Computed values

Calculations on Ba2CaAg6 [#191] with r2SCAN yield an absorption of a small sphere in water (400 to 700 nm) of 34 μm²/μm³ and an absorption of a small sphere in water (700 to 1350 nm) of 7.9 μm²/μm³. With PBEsol, we obtain for CaSnC4N4S4 [C2] (on the lattice of CaPbC4N4S4) a lowest optical phonon at the zone centre (negative if imaginary) of 42.53 cm⁻¹. Calculations on arsenic substituting for silicon (site 8 of 10) in SnSi5 [#1] (site fraction 1/30) with PBEsol yield a computed gap between filled and empty levels of 0.000 eV. With r2SCAN, we obtain for Na2Tl7 [P-31m] a nearest neighbours (Na–Tl) of 3.38 Å and a nearest neighbours (Tl–Tl) of 3.38 Å. With HSE06, we obtain for Tl4O3 [#11] a computed least direct gap of 1.54 eV, a computed band gap with spin-orbit coupling of 1.20 eV and a computed least direct gap with spin-orbit coupling of 1.48 eV. With r2SCAN, we obtain for the (001) surface of Ta2WS6 [C2/m] a surface energy of 0.05 J/m². With r²SCAN with HSE06 band edges, we obtain for Sn on As's site in VRuAs [F-43m] (in the growth that favours it most) a formation energy with Fermi level in mid gap of 0.99 eV. Calculations on monolayer GaS on Bi(01-12) with r²SCAN+rVV10 yield a unrelaxed work of separation of 0.261 J/m², a spacing of 3.47 Å, a work function of the contact of 4.14 eV and a change of vacuum level on adding the sheet of 0.0223 eV. With rVV10, we obtain for 2H-WSe2 (+4.5% (0001) biaxial strain) a lowest optical phonon at the zone centre (negative if imaginary) of 19.69 cm⁻¹, a mean lattice thermal conductivity at 300 K of 23.73 W/(m K), a lattice thermal conductivity across the c axis at 300 K of 34.28 W/(m K), a lattice thermal conductivity along the c axis at 300 K of 2.634 W/(m K) and a mean lattice thermal conductivity at 300 K with a single isotope of each element of 24.94 W/(m K). When unstrained WSe2 (P63/mmc) is measured, the thermal conductivity is 40 W/(m K) (in the basal plane, 295 K, time-domain thermoreflectance) and the thermal conductivity is 2.45 W/(m K) (along c, 295 K, time-domain thermoreflectance). With Boltzmann equation in r²SCAN+U, we obtain for NaGdCu6O8 [#200] a share of the lattice thermal conductivity that is tunnelling between modes at 300 K by the Boltzmann equation in r2SCAN+U of 4.44 % and a mean width of the phonons, as a share of their frequency, in r2SCAN+U at 300 K of 1.4 %. Calculations on SrCaBi3 [#52] with r²SCAN+rVV10 yield a volume of 33.2 Å³ per atom. With r²SCAN+rVV10, we obtain for tetragonal Ta2Si(101) on top of tetragonal W5Si3(100) a work of separation of 3.46 J/m², a shortest distance across of 2.50 Å and a contact potential of -0.36 eV. Calculations on La2PtRhP2 [#187] with r2SCAN yield a resistivity at 300 K of 34.3 μΩ cm. With r²SCAN+rVV10 with HSE06 band edges, we obtain for cubic PrCd(110)/rhombohedral KNdTe2(10-14) (remark: this method failed a lab check: a barrier's change between two metals on one substrate; 4f levels left out) an electron barrier of 0.203 eV and a hole barrier of 1.39 eV. With HSE06, we obtain for CuMn5S8 [F-43m] a computed gap of one spin of 1.90 eV. Calculations on Fe2SiP [#26] with r2SCAN yield a net moment of 0.00 μB per atom. With PET-OMAD-S+D3(BJ) (machine-learned potential), we obtain for C4HN5 [#14] (uniaxially strained by +0.5% along [100]) a volume of 12.1 Å³ per atom. Measurements on unstrained C4HN5 (P21/c) find a volume of 12.72 Å³/atom (200 K, diffraction). Calculations on SmP5O14 [P21/c] with r2SCAN yield a hole mass (at 5° from c) of 20 m_e and a hole mass (along b) of 21 m_e. With r²SCAN+rVV10, we obtain for C22H18CoN2O10 [#2] a hole mass within layers of 3.1 m_e, a hole density of states mass of 5.7 m_e, an effective density of valence states at 300 K of 3.4e+20 per cm³, a distance to the next valence band of its spin of 0.04 eV and a distance to the valence top of the other spin of 0.37 eV. Calculations on the indium–hydrogen complex (In(Ga)–H(i)) in hexagonal GaN with HSE06 yield a binding energy (positive if they attract) (Fermi level at the valence band's top) of 0.15 eV, a binding energy (positive if they attract) (Fermi level at mid-gap) of 0.15 eV, a binding energy (positive if they attract) (Fermi level at the conduction band's bottom) of 0.16 eV and a binding energy (positive if they attract) (between neutral defects) of 0.15 eV. Calculations on Pd6AuIn [#187] with r2SCAN yield an energy of formation of -0.27 eV per atom. Calculations on electrons in the conduction band of Al2Ge2O7 [#14] with r²SCAN with spin–orbit coupling yield a Seebeck coefficient at 900 K (doping 1e+18 per cm³) of -519 μV/K, a Seebeck coefficient at 900 K (doping 1e+19 per cm³) of -323 μV/K and a Seebeck coefficient at 900 K (doping 1e+20 per cm³) of -144 μV/K. Calculations on Mg2Cd3Te5 [I-4m2] (+2.4% uniaxial strain along [100], other dimensions held) with PBEsol (remark: without LO-TO splitting) yield a top optical phonon of 266 cm⁻¹. Calculations on Y3Rh7Pt2 [#166] with r2SCAN yield a states at the Fermi level of 0.66 per eV per atom. Calculations on Ta2Nb5V5 [#10] (periodic 1/1 multilayer) with LDA yield a density of states within about 0.4 eV of the Fermi level of 1.517 states/eV per atom. With r2SCAN, we obtain for Sr2HfTiO6 [C2/m] a lattice constant a of 9.774 Å, a lattice constant b of 5.653 Å and a lattice constant c of 5.679 Å. With r2SCAN, we obtain for YO(OH) [#11] a mean phonon frequency (Y) of 198 cm-1, a mean phonon frequency (O) of 397 cm-1 and a mean phonon frequency (H) of 1585 cm-1. Calculations on Sc4Ti2Si3C3 [#15] with r2SCAN yield a plasma frequency of 2.36 eV, a rms Fermi velocity of 2.44 ×10⁵ m/s, a resistivity times mean free path of 24.1 ×10⁻¹⁶ Ω m², a lowest plasma frequency of 1.02 eV, a highest plasma frequency of 2.82 eV and a resistivity times mean free path along best axis of 17.3 ×10⁻¹⁶ Ω m². Calculations on CuGeSiP3 [#8] with HSE06 with spin–orbit coupling yield a hole mass in the heaviest direction of 6.4 m_e, a hole density of states mass of 1.1 m_e and an effective density of valence states at 300 K of 2.8e+19 per cm³. Calculations on indium substituting for gold in SrMgAu2Ge2 [#12] (site fraction 1/8) with r2SCAN yield a lattice constant a of 7.643 Å, a lattice constant b of 4.442 Å, a lattice constant c of 7.715 Å, a mean distance from the doped site to its 7 nearest neighbours of 2.909 Å and a change in volume per atom of 3.034 %. With r²SCANh, we obtain for Mn11AuSe12 [#12] an energy of formation of -0.94 eV per atom. With TASK, we obtain for LiCo2GaO4 [#121] (remark: not the ground state) a net moment of 0.75 μB per atom.